According to r²SCAN, the 119Sn Mössbauer parameters of V₆IrSn (Pm3̄) has an isomer shift against CaSnO3 or SnO2 (Sn) of 1.49 mm/s and a quadrupole splitting (Sn) of 0.00 mm/s.

According to r2SCAN+SOC, Y₂Mn₂Ga₂B (C2/m) ((100)-plane biaxial strain: -1%) has a theoretical band gap of 0.0 eV.

At the LDA level, GeSi₆C (P3m1) shows an energy of formation of 0.3 eV/atom.

According to r2SCAN+rVV10, P6₃/mmc NbSe₂(0001) on P4/nmm CuMnAs(110) has a shortest distance across of 2.44 Å and a contact potential of 1.73 eV.

According to HSE06, RbVBr₃ (P6₃/mmc) has a theoretical band gap of 4.1 eV.

According to r²SCAN, VRh2Pd (P4/mmm) has a mean Bader basin volume (V) of 9.4 Å³, a mean Bader basin volume (Rh) of 15.3 Å³ and a mean Bader basin volume (Pd) of 14.9 Å³.

According to DD-RSH-CAM, interstitial H in MgZnTe2 (P-4m2) has a transition level above valence band (+1/-1) of 1.46 eV and a transition level below conduction band (+1/-1) of 1.66 eV.

At the r²SCAN level, In₂TeS₅ (P1) shows a shear modulus of 9 GPa and a Young's modulus of 23 GPa.

According to r2SCAN with HSE06 band edges, a Nd vacancy defect (VNd) in NdSF (P4/nmm) (growth conditions giving the lowest defect formation energy) (remark: further charges may be stable) has a formation energy with Fermi level at valence band top (charge +1) of 1.90 eV, a formation energy with Fermi level at valence band top (charge -1) of 3.95 eV, a formation energy with Fermi level at valence band top (charge -2) of 5.13 eV and a formation energy with Fermi level at valence band top (charge -3) of 6.37 eV.

According to r2SCAN with HSE06 band edges, Tm incorporated on the Sr sublattice (TmSr) in SrZrF₆ (Cmme) (remark: further charges may be stable) has a zero phonon line (hole capture at charge 0) of 6.62 eV, a relaxation energy (hole capture at charge 0) of 1.81 eV, a mean phonon energy (hole capture at charge 0) of 49 meV, a lower bound on the Huang Rhys factor (hole capture at charge 0) of 37.2, a classical barrier to nonradiative capture (hole capture at charge 0) of 3.18 eV and an emission peak if radiative (hole capture at charge 0) of 4.80 eV.

According to r2SCAN+rVV10, Amm2 La₄O₄Se₃(010) on P4/nbm BaAl₂Te₄(100) has a work of separation of 0.47 J/m², a shortest distance across of 3.14 Å and an interface dipole of -1.28 eV.

According to SCAN0, MgGe₂S₂Se (Immm) has a theoretical band gap of 1.8 eV.

At the r²SCAN level, LiPt₂CdGa₂ (P3̄m1) shows a plasma frequency of 7.35 eV, a rms Fermi velocity of 10.8 ×10⁵ m/s, a resistivity times mean free path of 10.1 ×10⁻¹⁶ Ω m², a lowest plasma frequency of 6.48 eV, a highest plasma frequency of 7.75 eV and a resistivity times mean free path along best axis of 9.24 ×10⁻¹⁶ Ω m².

According to r²SCAN, Y₆MnSn₂S₁₄ (P3) has an energy above hull of 29 meV/atom, a cohesive energy of 5.06 eV/atom, a density of 4.17 g/cm³ and a formation energy with spin-orbit coupling of -1.766 eV/atom.

At the r2SCAN+D4 level, Bi2S3 (R-3m) shows a net moment of 0.0 μB/atom.

At the r²SCAN level, ZnAlON (Pmc21) shows a quadrupole coupling size (Al) of 11.7 MHz, a highest NQR line (Al) of 3.51 MHz, a field gradient Vzz (O) of 1.81 ×10²¹ V/m², a field gradient's asymmetry (O) of 0.51, a quadrupole coupling size (O) of 1.12 MHz and a highest NQR line (O) of 0.320 MHz.

According to HSE06 + SOC, electrons in KOH (P21/c) has a highest power factor over relaxation time (300 K) of 2.8 ×10¹⁰ W/(m K² s), a highest power factor over relaxation time (600 K) of 7.9 ×10¹⁰ W/(m K² s) and a highest power factor over relaxation time (900 K) of 14 ×10¹⁰ W/(m K² s).

At the diffusion Monte Carlo on cohesion (with LDA's fixed nodes) level, BaSr₄O₅ (C2/m) shows a cohesive energy by diffusion Monte Carlo of 5.13 eV per atom.

According to r²SCAN, La₂Pt₆ZnP (Pmmn) has a states at Fermi level with spin-orbit coupling of 0.51 per eV per atom and a cohesive energy with spin-orbit coupling of 5.31 eV/atom.

At the r²SCAN level, Sb substituting for Sn in antiperovskite Yb3SnO (Pm-3m) (1 in 8) shows a lattice constant a of 4.754 Å, a mean distance from the doped site to its 12 nearest neighbours of 3.378 Å and a change in volume per atom of -0.244 %.

According to r²SCAN, the Ti₂MoC₃(101̄2) surface (P6₃/mmc) has a work function of 4.7 eV.

According to r²SCAN, CrRh₂ (P6₃/mmc) has a field gradient Vzz (Cr) of 1.21 ×10²¹ V/m², a field gradient's asymmetry (Cr) of 0.26, a quadrupole coupling size (Cr) of 4.41 MHz, a highest NQR line (Cr) of 2.23 MHz, a field gradient Vzz (Rh) of -1.21 ×10²¹ V/m² and a field gradient's asymmetry (Rh) of 0.11.

At the MACE-MPA-0 (machine-learned potential) level, RhSn2 (Fm-3m) shows a volume of 22 Å³/atom. When RhSn2 (I4/mcm) is measured, the volume is 19.25 Å³/atom (diffraction).

According to r2SCAN + SOC, CsAuTe (Pmma) has a undoped conductivity over relaxation time (900 K) of 0.0017 ×10¹⁸ per Ω m s.

According to r²SCAN, Cu₅AlTe₄ (P4̄2m) has a density of 6.32 g/cm³, a cohesive energy of 3.27 eV/atom and a states at Fermi level of 0.072 per eV per atom.

According to r2SCAN shifted to the HSE06 gap, LaNbRh₂Bi₂ (Pmn2₁) has a refractive index at long wavelengths of 4.35, an electronic permittivity of 18.9, a refractive index at 589 nm of 5.99, a birefringence at long wavelengths of 0.118, a birefringence at 589 nm of 0.460 and an onset of direct absorption at 1 per μm of 1.28 eV.

At the r²SCAN level, a neutral N vacancy defect (VN) in Hf₄ZrN₅ (R3̄m) (nitrogen-rich environment) shows a defect formation energy of 3.5 eV.

According to r2SCAN+rVV10, Cu7Ni2Te12 (P-31m) has an energy of formation of -0.1 eV/atom.

According to r2SCAN+rVV10, K2SnS3 (P-1) has a bulk modulus of 20 GPa.

At the r2SCAN + SOC level, electrons in BaYCuTe2S (Cmcm) (remark: The undoped crystal's own electrons and holes change the coefficient by 10 μV/K or more up to 10¹⁸ per cm³ at 900 K, and the second set's often at heavier doping and lower temperature too. Those values hang on the gap, and on giving electrons and holes the same relaxation time. r2SCAN usually makes a gap too narrow. HSE06 gives these bands a gap of 1.06 eV) shows a Seebeck coefficient at 300 K (doping 1e+18 per cm³) of -398 μV/K, a Seebeck coefficient at 300 K (doping 1e+19 per cm³) of -208 μV/K and a Seebeck coefficient at 300 K (doping 1e+20 per cm³) of -67 μV/K.

At the r2SCAN + SOC level, Ag₄SiO₄ (P4₂/n) (remark: The undoped crystal's own electrons and holes change the coefficient by 10 μV/K or more up to 10¹⁸ per cm³ at 900 K, and the second set's often at heavier doping and lower temperature too. Those values hang on the gap, and on giving electrons and holes the same relaxation time. r2SCAN usually makes a gap too narrow. HSE06 gives these bands a gap of 1.84 eV) shows a undoped Seebeck coefficient (600 K) of -240 μV/K and a undoped Seebeck coefficient (900 K) of -228 μV/K.

At the r²SCAN level, MnPd₂Ag (P4/mmm) shows a reflectance (450 nm) of 61 %, a reflectance (550 nm) of 60 %, a reflectance (633 nm) of 57 % and a reflectance (650 nm) of 57 %.